First-principles data

molybdenum sulfide selenide (space group P-3m1), temperature: 300, bands: hse06, carriers: holes, doping: 19; derived from HSE06+D3 and from r²SCAN's bands fitted to HSE06's (with spin-orbit coupling); calculated band gap with spin-orbit coupling 1.00 eV [experimental value: MoSeS (P3m1): optical gap = 1.68 eV (film, 1 layer, photoluminescence)]
TlRa2NbO6 (thallium radium niobium oxide) (space group Fm-3m), temperature: 300, carriers: electrons, doping: 19; r²SCAN's bands with HSE06's correction to the gap (with spin-orbit coupling); calculated band gap with spin-orbit coupling 3.48 eV
NaAsTe2 (space group R-3m), temperature: 300, carriers: holes, doping: 19; r²SCAN's bands with HSE06's correction to the gap (with spin-orbit coupling); calculated band gap with spin-orbit coupling 1.16 eV
Ca2PoI2 (space group R-3m), temperature: 300, bands: hse06, carriers: holes, doping: 19; derived from HSE06+D3 and from r²SCAN's bands fitted to HSE06's (with spin-orbit coupling); calculated band gap with spin-orbit coupling 2.29 eV
HoSI (space group Pmmn); r²SCAN's bands with HSE06's correction to the gap (with spin-orbit coupling) (remark: 4f levels left out); calculated band gap with spin-orbit coupling 3.16 eV